Formula	Space group	Case	Functional	Result	expt.
Cs2MnI6	Fm-3m	-	r2SCAN+U+rVV10	hull distance 72 meV/atom; total density of states (TDOS) at E_F 0.55 per eV per atom; bare electronic specific heat coefficient γ 11.61 mJ/(mol K²); theoretical density 4.95 g/cc; formation energy per atom including spin-orbit coupling -1.055 eV per atom	-
AlNi4	I4/m, No. 87	-	PBEsol+DMFT	coefficient of the T-linear term in the electronic heat capacity 17.440 mJ/(mol K²)	-
GaNiCo2	P4/mmm, No. 123	-	PBEsol+DMFT	coefficient of the T-linear term in the electronic heat capacity 68.12 mJ/(mol K²)	-
Pa2Cs3Se5F2	I4/mmm, No. 139	-	r2SCAN+rVV10	hull distance 34 meV/atom; energy of cohesion 4.74 eV per atom; total density of states (TDOS) at E_F 0.93 per eV per atom; bare electronic specific heat coefficient γ 26.3 mJ/(mol K²); theoretical density 5.31 g/cc; formation energy per atom including spin-orbit coupling -2.132 eV per atom	-
MoV2B4	Immm, No. 71	-	r2SCAN	hull distance 52 meV/atom; energy of cohesion 6.38 eV per atom; total density of states (TDOS) at E_F 0.37 per eV per atom; bare electronic specific heat coefficient γ 6.09 mJ/(mol K²); theoretical density 6.47 g/cc	-
TaS2	P63/mmc	-	r2SCAN+rVV10	hull distance 26 meV/atom; energy of cohesion 6.01 eV per atom; total density of states (TDOS) at E_F 0.56 per eV per atom; bare electronic specific heat coefficient γ 3.96 mJ/(mol K²); theoretical density 6.36 g/cc; formation energy per atom including spin-orbit coupling -1.178 eV per atom	Sommerfeld coefficient = 8.79 mJ/(mol K²) (below a charge-density-wave transition at 76 K, on a single crystal), density = 6.86 g/cm³ (hexagonal), formation enthalpy = -354 kJ/mol, or -1.223 eV/atom (powder, Kubaschewski's thermochemical tables); TaS2 (phase not stated): cohesive energy = 5.87 eV per atom
Ni5Co	C2/m, No. 12	-2% (001) biaxial strain	PBEsol+DMFT	coefficient of the T-linear term in the electronic heat capacity 127.80 mJ/(mol K²)	-
AuPtMg6	R-3m, No. 166	-	r2SCAN	hull distance 87 meV/atom; energy of cohesion 2.86 eV per atom; total density of states (TDOS) at E_F 0.27 per eV per atom; bare electronic specific heat coefficient γ 5.20 mJ/(mol K²); theoretical density 6.22 g/cc; formation energy per atom including spin-orbit coupling -0.440 eV per atom	-
Pd5Ir	P-6m2, No. 187	-	r2SCAN	hull distance 83 meV/atom; energy of cohesion 4.52 eV per atom; total density of states (TDOS) at E_F 1.26 per eV per atom; bare electronic specific heat coefficient γ 17.88 mJ/(mol K²); theoretical density 13.48 g/cc; formation energy per atom including spin-orbit coupling 0.075 eV per atom	-
Ga3Tb5	I4/mcm, No. 140	-	r2SCAN	hull distance 13 meV/atom; total density of states (TDOS) at E_F 0.73 per eV per atom; bare electronic specific heat coefficient γ 13.76 mJ/(mol K²); theoretical density 8.07 g/cc; total mag. moment w/o 4f contribution 0.80 μB per formula unit	-
CrW2	I4/mmm, No. 139	-	PBEsol+DMFT	coefficient of the T-linear term in the electronic heat capacity 4.275 mJ/(mol K²)	-
InCu2BS4	I-4, No. 82	-	PET-OMAD-S (machine-learned potential)	isotropically averaged linear thermal expansion coefficient (TEC) at room temperature 7.497 ppm/°C; Grüneisen parameter at room temperature 1.004; isobaric heat capacity C_p at room temperature 171.76 J/(mol K); S(298.15 K) 221.28 J/(mol K)	-
YTaGe	P4/nmm	-	r2SCAN+rVV10, harmonic	r2SCAN ratio of the top to the bottom of the first phonon gap (1 if gapless) 1; zero-point energy E_ZP from r2SCAN phonons 29.3 meV/atom; vibrational contribution to the entropy at 298 K using the r²SCAN functional 101.1 J/(mol K)	-
Ta3Ti2	C2/m, No. 12	-	PBEsol+DMFT	coefficient of the T-linear term in the electronic heat capacity 21.225 mJ/(mol K²)	-
In2Nb6VCl18	R-3	-	r2SCAN+U	50 K vibrational entropy 132 J/(mol K); 100 K vibrational entropy 324 J/(mol K); 200 K vibrational entropy 662 J/(mol K); 298 K vibrational entropy 899 J/(mol K); 600 K vibrational entropy 1350 J/(mol K); 1000 K vibrational entropy 1688 J/(mol K)	-
Rh2MgGe	Fm-3m, No. 225	-	r2SCAN	hull distance 0.0 meV/atom; energy of cohesion 4.76 eV per atom; total density of states (TDOS) at E_F 0.27 per eV per atom; bare electronic specific heat coefficient γ 2.56 mJ/(mol K²); theoretical density 9.07 g/cc	-
Ba6Tc2ON6	R-3	-	r2SCAN	hull distance 3 meV/atom; energy of cohesion 4.84 eV per atom; total density of states (TDOS) at E_F 0.39 per eV per atom; bare electronic specific heat coefficient γ 13.7 mJ/(mol K²); theoretical density 5.65 g/cc	-
RhGaS3	Pnma, No. 62	-	r2SCAN	heat capacity at 50 K and constant volume 19.5 J/(mol K); heat capacity at 100 K and constant volume 52.5 J/(mol K); heat capacity at 200 K and constant volume 94.0 J/(mol K); heat capacity at 298 K and constant volume 109.0 J/(mol K); heat capacity at 600 K and constant volume 120.5 J/(mol K); heat capacity at 1000 K and constant volume 123.0 J/(mol K)	-
CuPt2Ba3	Pnma, No. 62	-	r2SCAN	hull distance 40 meV/atom; energy of cohesion 4.18 eV per atom; total density of states (TDOS) at E_F 0.58 per eV per atom; bare electronic specific heat coefficient γ 8.16 mJ/(mol K²); theoretical density 7.92 g/cc; formation energy per atom including spin-orbit coupling -0.581 eV per atom	-
Cr6MgP4	P-6m2, No. 187	-	r2SCAN	hull distance 14 meV/atom; energy of cohesion 3.76 eV per atom; total density of states (TDOS) at E_F 0.49 per eV per atom; bare electronic specific heat coefficient γ 12.8 mJ/(mol K²); theoretical density 5.01 g/cc	-
AlCo6Si	P4/mmm, No. 123	-	r2SCAN	hull distance 18 meV/atom; energy of cohesion 4.82 eV per atom; total density of states (TDOS) at E_F 0.41 per eV per atom; bare electronic specific heat coefficient γ 7.76 mJ/(mol K²); theoretical density 7.73 g/cc	-
VRuIr6	P4/mmm	-	r2SCAN	hull distance 46 meV/atom; energy of cohesion 6.97 eV per atom; total density of states (TDOS) at E_F 0.81 per eV per atom; bare electronic specific heat coefficient γ 15.20 mJ/(mol K²); theoretical density 19.45 g/cc; formation energy per atom including spin-orbit coupling -0.255 eV per atom	-
PdIrLa2	Amm2, No. 38	-	r2SCAN	hull distance 23 meV/atom; energy of cohesion 5.60 eV per atom; total density of states (TDOS) at E_F 0.53 per eV per atom; bare electronic specific heat coefficient γ 5.04 mJ/(mol K²); theoretical density 9.73 g/cc; formation energy per atom including spin-orbit coupling -0.808 eV per atom	-
NiTa	P4/nmm, No. 129	-	PBEsol+DMFT	coefficient of the T-linear term in the electronic heat capacity 2.868 mJ/(mol K²)	-